Reported measurements

compound, source, unit cell volume [Å³]
"Cr5Si3 (tetragonal, I4/mcm, Z = 4, X-ray diffraction)", measured, 389.8
"K2AgAs (C2221, Z = 4, diffraction)", measured, 477.7
"Sc6WO12 (R-3, hexagonal axes, 57 atoms per cell, diffraction)", measured, 663.6
"Na4Al3Si3ClO12 (P-43n, Z = 2, 331 K, diffraction)", measured, 702.2
"Rb2Sr(CrO4)2 (R-3m, hexagonal axes, Z = 3, 298 K, powder X-ray diffraction)", measured, 624.8
"NaErSe2 (α-NaFeO2 type, R-3m, Z = 3, hexagonal axes)", measured, 301.5
"Cs2LiTmCl6 (elpasolite (cubic K2NaAlF6 type), Fm-3m, 40 atoms per cell, powder X-ray diffraction)", measured, 1138
"LaInO3 (Pnma, 20 atoms per cell, 295 K, X-ray diffraction)", measured, 279.1
"Cs2TiP2O8 (P212121, Z = 4, diffraction)", measured, 933
"K4Rb2Co2O5 (P42/mnm, Z = 2, single crystal, X-ray diffraction)", measured, 532.8
"CaAl2Si2H4O10 (Pna21, Z = 4, 110 K, diffraction)", measured, 671.7
"GeMg2O4 (spinel, Fd-3m, 56 atoms per cell)", measured, 556.4
"MnSnO3 (R-3, hexagonal axes, Z = 6, diffraction)", measured, 360.7
"NaCdBi (Pnma, Z = 4, single crystal, single-crystal X-ray diffraction)", measured, 338.9
"LaRh3 (R-3m, hexagonal axes, Z = 9, diffraction)", measured, 650
"La4In5S13 (Pbam, 44 atoms per cell, diffraction)", measured, 1029
"ErMgNi4 (F-43m, 24 atoms per cell, powder X-ray diffraction)", measured, 337.6
"In4Se3 (orthorhombic layered, Pnnm, Z = 4, powder XRD)", measured, 767.9
"Sb2FeO4 (tetragonal, P42/mbc, 28 atoms per cell)", measured, 438.5
"ErMo6S8 (rhombohedral, R-3, 45 atoms per cell, hexagonal axes)", measured, 803.6
"GdGaCo (Pnma, 12 atoms per cell, diffraction)", measured, 221.4
"Mg2Ce (C15, Fd-3m, 24 atoms per cell, phase stable at 615-750 C)", measured, 663.1
"TbAl2 (Fd-3m, 24 atoms per cell, powder)", measured, 486.9
"RhS2 (C2 (pyrite type), Pa-3, Z = 4)", measured, 172.8
"CsGaTe2 (C2/c, Z = 16, diffraction)", measured, 2458
"RbGa7 (R-3m, hexagonal axes, Z = 6, diffraction)", measured, 1078
"Sc2Ir6B (Fm-3m, 36 atoms per cell, 298 K)", measured, 505.4
"Ar (fcc, Fm-3m, 4 atoms per cell, 50 K)", measured, 154.7
"K3H6C2PO8 (P-1, 40 atoms per cell, 296 K, diffraction)", measured, 493.9
"CuSiO2(OH)2 (dioptase (phenacite type), R-3, hexagonal axes, 144 atoms per cell)", measured, 1442
"PdIn (B2, Pm-3m, Z = 1)", measured, 34.31
"Ca(InP)2 (P63/mmc, 10 atoms per cell, single crystal, 90 K, single-crystal X-ray diffraction)", measured, 243.9